{"formula": "Ca4As3", "sg": "Pbam", "xc": "r2SCAN+rVV10", "cell volume per atom [Å³ per atom]": 25, "measured": "volume = 25.64 Å³/atom (150 K, diffraction)"}
{"formula": "TlSnBr₃", "sg": "R3c, rhombohedral", "xc": "HSE", "calculated lowest direct bandgap [eV]": 3.58, "calculated fundamental gap including spin–orbit effects [eV]": 3.19, "calculated direct band gap with SOC [eV]": 3.31}
{"formula": "Li₆Fe₅O₁₂", "sg": "C2, monoclinic", "xc": "r2SCAN+U shifted to the HSE06 gap", "static refractive index n(0)": 2.71, "electronic dielectric constant": 7.34, "n(589 nm)": 3.16, "Δn (long-wavelength limit)": 0.489, "birefringence at a wavelength of 589 nm": 1.375, "direct-transition absorption onset at α = 1 × 10⁴ cm⁻¹ [eV]": 1.57}
{"formula": "RhPd2Pt8", "sg": "C2/m", "xc": "r²SCAN", "cell volume per atom [Å³ per atom]": 15}
{"formula": "MgPd₂Al₃", "sg": "P6/mmm, hexagonal", "xc": "r²SCAN", "electronic density of states at the Fermi level N(EF) [per eV per atom]": 0.26}
{"formula": "Cr₂MnB₂", "sg": "P4/mbm, tetragonal", "xc": "r²SCAN", "remark": "metallic, and in good metals electrons carry most of the heat", "Pugh's ratio B/G": 1.14, "P-wave velocity VP [km s⁻¹]": 8.79, "S-wave velocity VS [km s⁻¹]": 5.59, "mean sound speed [km s⁻¹]": 6.15, "Debye characteristic temperature [K]": 881, "minimum lattice thermal conductivity [W/m-K]": 2.6}
{"formula": "Sr₃Pd₇In₂", "sg": "R3̄m, rhombohedral", "xc": "r²SCAN", "G [GPa]": 34.8, "E-modulus [GPa]": 92.3, "Poisson ratio": 0.32, "theoretical density [g/cm³]": 8.25, "hydrostatic bulk modulus [GPa]": 86.9, "elastic anisotropy (universal index)": 0.38}
{"formula": "FePt₂Ni", "sg": "P4/mmm, tetragonal", "case": "under uniaxial strain of -0.75% in the [001] direction", "xc": "HSE", "lowest optical phonon frequency at Γ (imaginary shown as negative) [cm-1]": 105.2}
{"formula": "Ba₂YGaS₅", "sg": "P1̄, triclinic", "case": "conduction electrons", "xc": "r2SCAN + SOC", "maximum PF/τ at 300 K [×10¹⁰ W/(m K² s)]": 3.8, "maximum PF/τ at 600 K [×10¹⁰ W/(m K² s)]": 10, "maximum PF/τ at 900 K [×10¹⁰ W/(m K² s)]": 17}
{"formula": "Mo₄STe₇", "sg": "P3m1, trigonal", "case": "-3% uniaxial deformation along [0001], cell otherwise fixed", "xc": "LDA", "calculated band-gap energy [eV]": 0.0}
{"formula": "shortite Na₂Ca₂(CO₃)₃", "case": "holes", "xc": "HSE06 + SOC", "maximum PF/τ at 300 K [×10¹⁰ W/(m K² s)]": 8.4, "maximum PF/τ at 600 K [×10¹⁰ W/(m K² s)]": 16, "maximum PF/τ at 900 K [×10¹⁰ W/(m K² s)]": 20}
{"formula": "Y2Be2FeSi2O10", "sg": "P21/c", "xc": "r2SCAN+U", "bulk elastic modulus [GPa]": 158}